C10H8ClMnN3O2 (P-1) was studied in r2SCAN+rVV10, where its nearest neighbours (C–H) equals 1.08 Å, its nearest neighbours (C–O) equals 1.26 Å, its nearest neighbours (C–N) equals 1.34 Å, its nearest neighbours (N–N) equals 1.34 Å, its nearest neighbours (Mn–N) equals 2.19 Å and its nearest neighbours (Mn–Cl) equals 2.48 Å.

A neutral Hg vacancy in SrHgO2 (R-3m) (28-atom cell, from the pure elements) was studied in MACE-MPA-0+D3(BJ) (machine-learned potential), where its defect formation energy equals 3.1 eV.

Within r2SCAN, SrNiZn11 (C2/m) is found to have an interband ε2 (0.5 eV) of 139, an interband ε2 (0.75 eV) of 70, an interband ε2 (1 eV) of 42, an interband ε2 (1.25 eV) of 32, an interband ε2 (1.5 eV) of 25 and an interband ε2 (2 eV) of 26.

Within r2SCAN+U, CrSn(PO4)2 (P2_1/m) is found to have a rms displacement along one axis at 298 K (Cr) of 0.088 Å, a rms displacement along one axis at 298 K (Sn) of 0.074 Å, a rms displacement along one axis at 298 K (P) of 0.075 Å and a rms displacement along one axis at 298 K (O) of 0.096 Å.

Au3Ag (Pmm2) was studied in SevenNet-l3i5 (machine-learned potential), where its volume equals 18 Å³ per atom.

PrFeN2 (Cmcm) was studied in r2SCAN, where its volume equals 13 Å³ per atom.

Y2MnFeO6 (P21/c) was studied in r2SCAN+U, with HSE06's ε∞, where its highest vibration at Γ, with the longitudinal shift equals 707 cm⁻¹ and its largest principal refractive index equals 2.27.

Within r2SCAN, Zr3Mo2Co2Si2 (P21/m) is found to have a density of 7.39 g/cm³, an energy above competing phases of 148 meV/atom, a cohesive energy of 5.68 eV/atom and a states at Fermi level of 0.49 per eV per atom.

Ca8SnBi5 (I-4) was studied in r2SCAN+rVV10, where its elastic constant (C11) equals 74.6 GPa, its elastic constant (C12) equals 16.5 GPa, its elastic constant (C13) equals 18.2 GPa, its elastic constant (C33) equals 79.4 GPa, its elastic constant (C44) equals 17.4 GPa and its elastic constant (C66) equals 14.8 GPa.

Within r2SCAN, Cu3Ga2 (C2/m) is found to have an absorption of a small sphere in water (400 to 700 nm) of 15 μm²/μm³ and an absorption of a small sphere in water (700 to 1350 nm) of 2.8 μm²/μm³.

Ti2O(10-10) (P-3m1) on a BaSnO3(100) (Pm-3m) substrate was studied in r2SCAN+rVV10 (remark: this method failed a lab check: work of separation), where its work of separation equals 4.00 J/m².

Within r2SCAN, KHTeOF4(001) surface (P2_1) (top layer O, then HF, from the bulk band edges) is found to have a surface ionization energy of 7.7 eV.

Al on Sn's site in Cu2ZnSnS4 (I-42m) (in the growth that favours it most) was studied in r2SCAN with HSE06 band edges, where its formation energy with Fermi level in mid gap equals 0.36 eV.

Within r2SCAN, Ag6AuGa (P4/mmm) is found to have an interband ε2 (0.5 eV) of 151, an interband ε2 (0.75 eV) of 65, an interband ε2 (1 eV) of 31, an interband ε2 (1.25 eV) of 20, an interband ε2 (1.5 eV) of 14 and an interband ε2 (2 eV) of 6.7.

Within rev-vdW-DF2, ordered SnSe0.5S0.5 (Pm) (1 + 1 superlattice) is found to have a mean electron mass of 0.19 electron masses.

Within r2SCAN+rVV10, LaSb5O12(10-14) (R-3m) on a CuGaS2(110) (I-42d) substrate is found to have a shortest distance across of 1.83 Å.

Within r2SCAN+rVV10, Ag2CuSbSe4 (I-4) is found to have a density of 5.87 g/cm³, an energy above competing phases of 36 meV/atom and a cohesive energy of 3.16 eV/atom.

delta′-SrSiO3 (at 600 K) was studied in r2SCAN, where its lattice thermal conductivity (a) equals 1.5 W/(m K), its lattice thermal conductivity (b) equals 1.4 W/(m K) and its lattice thermal conductivity (c) equals 1.5 W/(m K).

Within r2SCAN, CaZn2Al2 (P4/nmm) is found to have a lattice constant a of 4.159 Å and a lattice constant c of 11.11 Å.

Within r2SCAN, interstitial Si in ScHf3N2 (P-3m1) is found to have a binding energy of one added Si atom of -0.48 eV, a volume that one added Si atom takes up of 17.7 Å³ and a change of the cell's net moment with one Si atom added of 0.65 μB.

Within r2SCAN, CrCoRh2 (Pmmm) is found to have a colour CIELAB (L*) of 84, a colour CIELAB (a*) of 1, a colour CIELAB (b*) of 1 and a colour CIELAB (C*) of 2.

In experiments on AgGaS2 (I-42d), the Debye temperature is 255 K. tetragonal AgGaS2 was studied in LDA, where its elastic Debye temperature equals 251.3 K.

MgPd2Cu (P4/mmm) was studied in PBEsol, where its lowest optical phonon at the zone centre (negative if imaginary) equals 73.24 cm⁻¹.

Within r2SCAN, CaGa2S4 (Fddd) (at 600 K) is found to have a lattice thermal conductivity (a) of 1.6 W/(m K), a lattice thermal conductivity (b) of 1.2 W/(m K) and a lattice thermal conductivity (c) of 0.84 W/(m K).

Within r2SCAN+rVV10, AgInSnSe4 (Imma) is found to have a mean Bader basin volume (Ag) of 23.9 Å³, a mean Bader basin volume (In) of 16.7 Å³, a mean Bader basin volume (Sn) of 17.4 Å³ and a mean Bader basin volume (Se) of 30.5 Å³.

CaFe2(P2O7)2 (P-1) (at 600 K) was studied in r2SCAN+U, where its median free path (heat carriers) equals 2.8 nm, its median speed (heat carriers) equals 3.2 km/s and its median lifetime (heat carriers) equals 0.91 ps.

Within r2SCAN, BaPd3P2 (C2/m) is found to have a reflectance (450 nm) of 35 %, a reflectance (550 nm) of 47 %, a reflectance (633 nm) of 54 % and a reflectance (650 nm) of 54 %.

Within r2SCAN, Nb6AuIn (F4_132) is found to have a net moment of 0.0 μB per atom.

Al2BiP (I-42d) was studied in r2SCAN+rVV10, where its energy above hull equals 66 meV/atom, its cohesive energy equals 3.69 eV/atom, its density equals 4.81 g/cm³ and its formation energy with spin-orbit coupling equals -0.278 eV/atom.

Within r2SCAN, PdAg5 (Immm) is found to have a states at the Fermi level per eV per atom of its element (Pd 4d) of 0.24 and a states at the Fermi level per eV per atom of its element (Ag 4d) of 0.038.

Within r2SCAN+rVV10 with HSE06 band edges, a Ca(100) (Fm-3m)/MgMoN2(10-10) (P6_3/mmc) Schottky contact, coincidence cell 2 (remark: this method failed a lab check: a barrier's change between two metals on one substrate) is found to have an electron barrier of 1.19 eV and a hole barrier of 0.0849 eV.

Within r2SCAN+U, Ce2U2O7 (Fd-3m) is found to have a sizes of spin moments (with spin-orbit coupling, Ce) of 0.93 μB, a sizes of spin moments (with spin-orbit coupling, U) of 1.53 μB and a net spin moment (with spin-orbit coupling) of 5.78 μB per formula unit.